Within HSEsol, AgCl4Ga (No. 82) is found to have a me* of 0.47 m_0.
Ca5Zn2Sn5 (Immm) was studied in r²SCAN, where its shortest Zn–Sn bond length equals 2.75 Å, its smallest tin–tin separation d_min equals 3.05 Å and its shortest Ca–Sn bond length equals 3.06 Å.
K2O6OsTl3 (No. 12) was studied in r²SCAN, where its volume per atom equals 17 A^3/atom.
In experiments on GeSeTe (β), the density is 5.2 g/cm³ (phase obtained by shock compression). Within r2SCAN+rVV10, GeSeTe (No. 12) (remark: elastically unstable) is found to have a mass density of 5.33 g/cm^3.
N8Sc7Y (No. 166) was studied in SevenNet-0 (machine-learned potential), where its K0 equals 184 GPa.
amorphous Al0.68Hf0.27La0.05Ox was studied in r2SCAN+rVV10 (remark: a learned potential made the glass), where its harmonic heat capacity at 500 K equals 0.563 J/g·K and its harmonic heat capacity at 600 K equals 0.589 J/g·K.
K2NiF4-type Ba2O4Sn was studied in G0W0 with the Bethe-Salpeter equation (from r2SCAN), where its lowest direct exciton energy (G0W0+BSE) equals 4.79 eV and its theoretical Eb of the optical-gap exciton equals 0.37 eV.
As4CdIn2Si (No. 121) was studied in HSE, where its theoretical band-gap energy equals 0.9 eV.
Within r²SCAN, NiScZn2 (No. 63) is found to have a maximum ρλ over the transport axes of 23.1 ×10⁻¹⁶ Ω m².
Fe substituting for Pt in 1T-PtS2 (P-3m1) (1 in 9) was studied in vdW-DF-cx (remark: doubtful: the moment doesn't fit the electron count, so bands are partly filled on this k-mesh), where its total spin moment per cell equals 1.482 Bohr magnetons and its maximum atom-resolved spin moment equals 1.148 Bohr magnetons.
Al on Zn's site in ZnAlAsSe (R3m) (in the growth that favours it most) was studied in r2SCAN with HSE06 band edges, where its charge-state +1 formation energy (EF at the VB maximum) equals -1.10 eV, its charge-state 0 formation energy (EF at the VB maximum) equals 1.30 eV and its charge-state -1 formation energy (EF at the VB maximum) equals 4.00 eV.
BaCuO7P2 (No. 2) was studied in r²SCAN, where its DOS effective mass md* of the conduction band equals 15 m_0, its conduction band effective density of states Nc at 300 K equals 1.4e+21 cm⁻³, its E(next same-spin CB) − E(lowest CB) equals 0.00 eV, its mh* (DOS) equals 23 m_0, its effective density of states for holes at T = 300 K equals 2.7e+21 cm⁻³ and its valence-band separation Ev1 − Ev2 within the VBM spin channel equals 0.02 eV.
amorphous Hf89Al11 oxynitride with 5% N was studied in r2SCAN with HSE06's shift (remark: a learned potential made the glass), where its theoretical optical band gap Eg from the Tauc plot equals 4.767 eV and its refractive index at 633 nm equals 2.095.
In experiments on BiP2S7Tl (P21/c), the volume is 24.09 Å³/atom (273 K, diffraction). BiP2S7Tl (No. 14) was studied in r²SCAN, where its volume per atom equals 25 A^3/atom.
Within r²SCAN, ordered Mg0.75Zn0.25O (No. 215) (remark: signs depend on the cell's orientation) is found to have a Pockels coefficient r41 of 1.72 pm/V.
Within r²SCAN, Cu3Pd3Sn2 (No. 47) is found to have a K0 of 149 GPa.
AlCu2O4Sc (No. 164) (T = 600 K) was studied in r²SCAN, where its 50% quantile of the κL-weighted phonon frequency distribution for a 100 nm grain size equals 146 cm^-1 and its 90% quantile of the κL-weighted phonon frequency distribution for a 100 nm grain size equals 383 cm^-1.
Within MS1, GeLaSeY (No. 160) is found to have a density of states within about 0.2 eV of the Fermi energy of 0.212 states/eV per atom and a mean Fermi speed of 3.860 10⁵ m/s.
Cl on O's site in MgSeO3 (Pnma) (site 8d at 0.18 0.08 0.36) was studied in r2SCAN with HSE06 band edges, where its zero-phonon transition energy for hole capture by the q = 0 defect equals 2.92 eV, its reorganization energy for hole capture by the q = 0 defect equals 1.12 eV, its average phonon energy for hole capture in charge state 0 equals 53 meV, its lower-bound Huang-Rhys factor for capture of a hole by the defect with charge 0 equals 21.1, its classical barrier for nonradiative hole capture in charge state 0 equals 0.72 eV and its photoluminescence peak energy for radiative recombination of a valence-band hole with the defect in charge state 0 equals 1.80 eV.
Within r2SCAN with HSE06 band edges, a missing O atom (v_O) in Gd2S3-type O3Y2 (No. 62) (4c position, (x, y, z) = (0.36, 0.25, 0.56), growth chemical potentials minimizing the defect's E_form) is found to have a charge-state +2 formation energy (EF at the VB maximum) of -7.11 eV.
Within r2SCAN+U, F6TlU (No. 225) is found to have a DOS effective mass md* of the conduction band of 47 m_0, a conduction band effective density of states Nc at 300 K of 8.1e+21 cm⁻³, an E(next same-spin CB) − E(lowest CB) of 0.00 eV, an exchange splitting between the conduction band minima of the two spin channels of 0.06 eV, a mh* (DOS) of 31 m_0 and an effective density of states for holes at T = 300 K of 4.2e+21 cm⁻³.
CaMg2Au4Ga (R-3m) was studied in r²SCAN, where its λ_dip (reflectance) equals 600 nm and its reflectivity at the bottom of the spectral dip equals 66 %.
C2H2CuN3 (No. 2) was studied in HSE, where its theoretical band-gap energy equals 3.6 eV.
Within r2SCAN+rVV10, GaS5SnTa (No. 147) (treated as non-magnetic) is found to have a volume per atom of 22 A^3/atom.